DFT results

Crystal, Symmetry, Case, measured, Functional, Remark, Result
vanadium nickel silicide (VNi2Si3), No. 160, -, -, r²SCAN+rVV10, -, density of states within about 0.4 eV of the Fermi energy 0.496 states/eV per atom
Cd4TeSe3, No. 215, -, -, a fit to the RPA's screening (on r²SCAN's bands), -, screening parameter μ 1.16 Å⁻¹
CdSiSb2, No. 122, (1 0 3) slab, -, r²SCAN+rVV10, -, surface energy γ 0.66 J/m^2
Sc3HfZr4, Pmn21, -, -, r²SCAN, -, elastic constant C11 142 GPa; elastic constant C12 51.9 GPa; elastic constant C13 45.7 GPa; elastic constant C22 137 GPa; elastic constant C23 51.6 GPa; elastic constant C33 145 GPa
Sr5As3H, P63/mcm, -, -, HSE, -, theoretical E_gap 1.25 eV
Cd3GeBr8, No. 166, -, -, r²SCAN + SOC, -, energy separation of the spin-split valence bands 0.00 meV; coefficient α of the SOC-induced valence-band spin splitting 0.00 eV Å; conduction-band spin splitting 0.00 meV; CB spin-splitting coefficient α 0.00 eV Å
intermetallic HfIr2Ga, No. 139, "(001) plane strained biaxially by -2.4%, remaining dimensions unchanged", -, HSE, -, theoretical E_gap 0.00 eV
magnesium zirconium titanium nitride (Mg3Zr2TiN6), No. 12, -, -, HSE, -, theoretical lowest direct bandgap 2.04 eV; theoretical E_gap with SO coupling 1.73 eV
sodium aluminum silicide (NaAlSi), No. 129, "neutral missing Na atom (v_{Na}), supercell of 24 atoms", -, DFT-LDA, doubtful, density of states within about 0.4 eV of the Fermi energy 0.181 states/eV per atom
copper molybdenum oxide (Cu2MoO4), No. 227, -, -, SevenNet-l3i5 (machine-learned potential), -, minimum optical phonon frequency ω_min at the Γ point (imaginary modes negative) 12.75 cm^-1
Ca2MnAlSe5, Cmc21, -, -, r²SCAN, -, worst-axis ρ0λ 92.9 ×10⁻¹⁶ Ω m²; transport spin polarization 100 %
sodium manganese rhodium oxide (Na3MnRh3O8), No. 166, -, -, HSE, -, magnitude of the largest Mn magnetic moment within atomic spheres 2.75 μ_B
rubidium plutonium fluoride (Rb3PuF6), No. 14, -, -, r²SCAN+U, -, magnetization 0.27 T
AgOF, No. 2, -, -, r²SCAN, -, net spin moment 0.00 μ_B/atom
MnSb2S4, No. 62, at T = 300 K, -, r²SCAN, -, cubic anharmonic force as a percentage of the harmonic force at classical thermal displacements 19; percentage share of four-phonon interactions in the scattering of heat-conducting phonons 9; coherence contribution to lattice thermal conductivity in percent 16
cesium zinc tin selenide (Cs2ZnSn3Se8), No. 19, -, -, B3LYP, it relaxed far from the starting structure, formation energy per atom -0.79 eV/atom
Ca3Se2Te, No. 164, -, -, SOGGA, -, minimum optical phonon frequency ω_min at the Γ point (imaginary modes negative) 83.81 cm^-1
perovskite KZnF3, Pm-3m, -, "shear modulus 39.2 GPa (Voigt average of measured elastic constants), Poisson's ratio 0.289 (perovskite, 295 K, Hill average of measured single-crystal constants, ultrasonic pulse), C11 134.5 GPa, C12 52.7 GPa", HSE, -, G_iso 37.4 GPa; isotropic Young's modulus 96.7 GPa; Poisson coefficient ν in the isotropic approximation 0.292; elastic stiffness constant C11 131 GPa; elastic stiffness constant C12 51.1 GPa; elastic stiffness constant C13 51.1 GPa
B3N2Sb, P-4m2, -, -, r²SCAN, -, formation energy per atom -0.04 eV/atom
magnesium cadmium tin oxide (Mg2CdSn3O6), No. 8, -, -, MACE-MPA-0+D3(BJ) (machine-learned potential), -, Voigt–Reuss–Hill shear modulus 20.93 GPa; Young's modulus E in the Hill approximation 57.66 GPa; Poisson's ratio (Voigt–Reuss–Hill average) 0.378; polycrystalline longitudinal sound velocity 4.690 km s⁻¹; transverse sound velocity vt of the polycrystalline aggregate 2.080 km s⁻¹; Debye temperature (elastic) 269.0 K
intermetallic Ni5GaBi, No. 123, -, -, r²SCAN, -, per-atom electron population of the occupied Bi(6s) states 1.7; centroid of the occupied Bi 6s PDOS (EF = 0) -11.82 eV; per-atom electron population of the occupied Bi(6p) states 3.5; centroid of the occupied Bi 6p PDOS (EF = 0) -3.96 eV
CdBa2Se2F2, No. 115, -, -, DFT-LDA, -, compression modulus 58 GPa
copper gold sulfide (CuAuS), No. 63, -, -, r²SCAN shifted to the HSE06 gap, -, theoretical absorption edge offset above Eg 0.15 eV; direct absorption onset at α = 10 μm⁻¹ 2.12 eV; limiting efficiency of a 0.5-micrometre-thick solar cell based on the direct absorption spectrum 25.1 %
lithium silver oxide (Li3AgO3), No. 136, -, -, r²SCAN, -, theoretical lowest direct bandgap 1.85 eV
alpha-quartz GeO2, No. 152, "Ga-for-Ge substitution (Ga_{Ge}), optimal growth conditions for forming the defect", -, r²SCAN with HSE06 band edges, -, "E_f(q = +3, EF = E_VBM) -1.24 eV; E_f(q = +2, EF = E_VBM) 0.60 eV; E_f(q = 0, EF = E_VBM) 2.14 eV; E_f(q = -1, EF = E_VBM) 4.38 eV"
K3Ta2AsSe11, Cc, -, -, GGA-PBEsol, -, formation energy per atom -0.71 eV/atom
Pd8Cu2Sn, C2/m, -, -, r²SCAN, -, mean atomic volume 14.7 Å3/atom
ytterbium zinc germanide (Yb2Zn3Ge3), No. 12, -, -, r²SCAN, -, density of electronic states at εF 0.55 per eV per atom
Ca3Mg4Cu2, C2/m, -, -, r²SCAN, -, imaginary part of the dielectric constant due to interband transitions at 0.5 eV 103; imaginary part of the dielectric constant due to interband transitions at 0.75 eV 67; imaginary part of the dielectric constant due to interband transitions at 1 eV 35; imaginary part of the dielectric constant due to interband transitions at 1.25 eV 21; imaginary part of the dielectric constant due to interband transitions at 1.5 eV 14; imaginary part of the dielectric constant due to interband transitions at 2 eV 8.0
Cu2O, Cmcm, "(021) surface, ending in half a plane of Cu over Cu and O", -, r²SCAN, -, outward shift δz of outer Cu atoms with respect to mid-slab -2.88 Å
magnesium tantalum boride (MgTaB4), No. 191, -, -, r²SCAN, -, bandwidth of hyperbolic dispersion 0.00 eV; mean imaginary part of the interband dielectric function from 800 to 2500 nm 6.4
Zn2TeSe, Cm, "Li on Zn's site, site 2a at 0.75 0 0.22, in the growth that favours it most", -, r²SCAN+rVV10 with HSE06 band edges, -, energy of defect formation with the Fermi level at the gap centre -0.10 eV